Calculated properties

r2SCAN+rVV10 run on I4/mcm Fe₂B(101) on top of P4/mmm K₂PtCl₄(111) finished: minimum atom–atom distance between film and substrate = 2.10 Å, interface dipole Δ = 0.35 eV
HSE06 run on Ra₃CoNb₂O₉ in P3̄m1 finished: magnitude of the largest Co magnetic moment within atomic spheres = 2.68 Bohr magnetons
r2SCAN + SOC run on CuMnP2O7 in C2 finished: orbital moment μL of Cu for b-axis magnetisation = 0.034 Bohr magnetons, orbital moment μL of Mn for b-axis magnetisation = -0.002 Bohr magnetons, Cu orbital moment for magnetization along [0.65 0 1] = 0.034 Bohr magnetons, Mn orbital moment for magnetization along [0.65 0 1] = -0.002 Bohr magnetons
r²SCAN run on Nb₃Ni₄ in I4/mmm finished: ΔHf = -0.18 eV atom⁻¹
r²SCAN run on TaCoIrAl₅ in Pmm2 finished: density of states within about 0.2 eV of the Fermi energy = 0.460 states/eV per atom, VRH shear modulus G = 87.53 GPa, Young's modulus E in the Hill approximation = 223.0 GPa, Hill-averaged Poisson ratio = 0.274, vL (polycrystal) = 5.831 km s⁻¹, S-wave velocity of the polycrystalline material = 3.255 km s⁻¹
SevenNet-0 (machine-learned potential) run on SrGeP2O8 in C2/m finished: volume per atom = 12.7 Å³/atom; vs measured: SrGeP2O8 (C2/c): volume 12.17 Å³/atom (293 K, diffraction)
r²SCAN run on YbCuBi in P6₃mc finished: theoretical band-gap energy = 0.00 eV
rVV10 run on ordered In₀.₂₅Ga₀.₇₅Te₀.₇₅S₀.₂₅ in P3m1 (remark: without LO-TO splitting) finished: ω_max(Γ) = 268 cm⁻¹
optB86b-vdW run on NaAl₁₁O₁₇ in P6₃/mmc finished: lattice constant a = 5.630 Å, unit-cell parameter c = 22.694 Å; vs measured: a = 5.59, c = 22.5 Å (D5_6)
HSE06 run on TiWO₅ in C2/m finished: theoretical band-gap energy = 3.33 eV
r²SCAN run on YSc₃Zn₈ in P3m1 finished: λ at the reflectance dip = 400 nm, reflectivity at the dip = 38 %
r2SCAN+rVV10 run on Ba₂MnThSe₅ in Cmc2₁ finished: highest spin moment in any atom-centred sphere = 4.17 Bohr magnetons, stabilization energy of the best altermagnetic state over the best competing magnetic state = -26 meV per magnetic atom
PET-OMat-S (machine-learned potential) run on SrNiC in P4₂/mmc finished: volume per atom = 18.2 Å³/atom
r²SCAN run on Y₃NiAl₅ in P6̄2m finished: yttrium 4d density of states at the Fermi energy per eV per yttrium atom = 0.42, nickel 3d density of states at the Fermi energy per eV per nickel atom = 0.22, aluminum 3p density of states at the Fermi energy per eV per aluminum atom = 0.17
r²SCAN run on CaMg₂Ga₂ in C2/m finished: volume-specific absorption cross-section σ_abs/V of a small sphere in H₂O (400–700 nm) = 14 μm²/μm³, volume-specific absorption cross-section σ_abs/V of a small sphere in H₂O (700–1350 nm) = 6.3 μm²/μm³
r²SCAN run on MoNi₂Pd in P4/mmm finished: colour parameter L* = 84, CIELAB red-green coordinate a* = 0.00, yellowness (b*) = -1, CIELAB chroma C* = 1
r2SCAN+rVV10 with HSE06 band edges run on I4/mcm W₅Si₃(100) contact to Pmc2₁ AlGaN₂(010) [wurtzite (10-10)] (remark: this method failed a lab check: a barrier's change between two metals on one substrate) finished: Schottky barrier Φn = 1.69 eV, Schottky barrier Φp = 2.70 eV
r²SCAN run on TiNbGe in P6̄2m finished: colour parameter L* = 82, CIELAB red-green coordinate a* = -2, yellowness (b*) = 18, CIELAB chroma C* = 18
HSE06 run on MoPt3 in P63/mmc finished: theoretical band-gap energy = 0.00 eV
r²SCAN run on ordered Sr₀.₅Ca₀.₅TiGeO₅ in P2₁ finished: VB1–VB2 splitting = 0.00 eV
r²SCAN run on CuAl2-type Zr₂Ni finished: theoretical band-gap energy = 0.00 eV; vs measured: band gap 0 eV (a metal, no gap)
HSE06 run on ordered Cu₂Hg₀.₆Zn₀.₄SnS₄ in C2, (201̄) surface, Cu-terminated, with S, Sn and CuS₂ beneath, from the bulk band edges finished: surface electron affinity (EA) = 4.81 eV
r²SCAN run on orthorhombic CaZrO3 in Pnma finished: highest LO frequency of the IR-active modes = 726 cm⁻¹
HSE06+D3 run on BiSeI in P2₁/m, 2D slab, 2 layers finished: surface electron affinity (EA) = 4.47 eV; vs measured: BiSeI (Pnma): surface electron affinity 4.1 eV (film, UPS ionisation energy minus the measured optical gap)